Computed values

DFT (r2SCAN) run on Ti3InC (space group Cmcm) finished: lightness in the CIE L*a*b* color space = 75, CIELAB a* = -2, CIELAB yellow-blue coordinate b* = 4, C* = 5
DFT (r2SCAN) run on cubic Th2C3 (space group No. 220) finished: lightness in the CIE L*a*b* color space = 74, CIELAB a* = -2, CIELAB yellow-blue coordinate b* = -7, C* = 7
hybrid DFT (HSE06) run on monoclinic Na2TbAcSe4 (space group No. 10) (remark: 4f levels left out) finished: computed minimum vertical gap between the valence and conduction bands = 2.87 eV, computed band gap including spin-orbit coupling = 2.68 eV, computed lowest direct energy gap with spin–orbit effects = 2.72 eV
DFT (r2SCAN) run on La2InFeO6 (space group R-3) (remark: not the ground state) finished: lowest optical phonon frequency at Γ (imaginary shown as negative) = 19.67 cm-1
DFT (r2SCAN) run on orthorhombic NaZn2(SeO3)2(OH) (space group No. 62) finished: H NQCC (absolute value) = 0.298 MHz, position of the highest-frequency peak in the hydrogen NQR spectrum = 0.225 MHz
DFT (r2SCAN) run on monoclinic La3Rh2Ge4 (space group No. 12) finished: interband ε2 at 0.5 eV = 44, interband ε2 at 0.75 eV = 32, interband ε2 at 1 eV = 32, interband ε2 at 1.25 eV = 28, interband ε2 at 1.5 eV = 22, interband ε2 at 2 eV = 16
DFT (r2SCAN) run on orthorhombic Y6MgAl5 (space group No. 65) finished: interband ε2 at 3 eV = 15, interband ε2 at 5 eV = 4.0
r2SCAN+rVV10 with HSE06 band edges run on I-4 Cu2ZnSnSe4(100) on P4/nmm Bi2OS2(001) finished: barrier height for holes going from the film to the substrate = -0.0767 eV, barrier height for electrons going from the substrate to the film = -0.253 eV
DFT (PBEsol) run on HfS2, Ti substituting for Hf (Ti_Hf) in a sheet, 6.25% Ti substitution finished: E_vac − E_CBM = 5.35 eV
r2SCAN+rVV10 run on trigonal RbKNpBr6 (space group No. 163) finished: energy above the convex hull = 50 meV per atom, E_coh per atom = 3.54 eV per atom, density = 3.88 g/cc, formation energy with SOC = -1.805 eV per atom
r2SCAN + SOC run on beta-Al2TiO5 (space group Cmcm), holes finished: 900 K Seebeck coefficient when doped to 1e+18 carriers per cubic centimeter = 723 uV/K, 900 K Seebeck coefficient when doped to 1e+19 carriers per cubic centimeter = 525 uV/K, 900 K Seebeck coefficient when doped to 1e+20 carriers per cubic centimeter = 332 uV/K, 900 K Seebeck coefficient when doped to 1e+21 carriers per cubic centimeter = 171 uV/K
full matrix elements in PBEsol, on HSE06's bands run on orthorhombic Y2Te3 (space group No. 71) finished: electron mobility calculated with full electron–phonon matrix elements = 140 cm² V⁻¹ s⁻¹
r2SCAN+rVV10 run on hafnium aluminum oxynitride glass (Hf0.71Al0.29O1.129N0.484) (remark: a learned potential made the glass) finished: harmonic heat capacity at 500 K = 0.358 J/g·K, harmonic heat capacity at 600 K = 0.371 J/g·K
rVV10 run on Li2In2SiS6 (space group Cc) finished: length of lattice vector a = 12.218 angstrom, unit-cell edge length b = 7.019 angstrom, cell parameter along the c axis = 12.225 angstrom, unit cell parameter beta = 110.52 deg [measured: a = 12.074, b = 7.022, c = 12.08 Å (single crystal, 296 K, single-crystal diffraction, on the paper's own axes)]
r2SCAN+U+rVV10 run on tetragonal Rb2NiBr2Cl4 (space group No. 139) finished: shortest Ni–Cl bond length = 2.23 angstrom, shortest Ni–Br bond length = 2.40 angstrom, shortest Rb–Cl bond length = 3.46 angstrom
band alignment in G0W0 (on r2SCAN's bands) run on (010)-oriented triclinic InSb2Se surface (space group No. 2) finished: surface ionization energy (G0W0) = 5.36 eV, G0W0 electron affinity of the most stable surface = 4.37 eV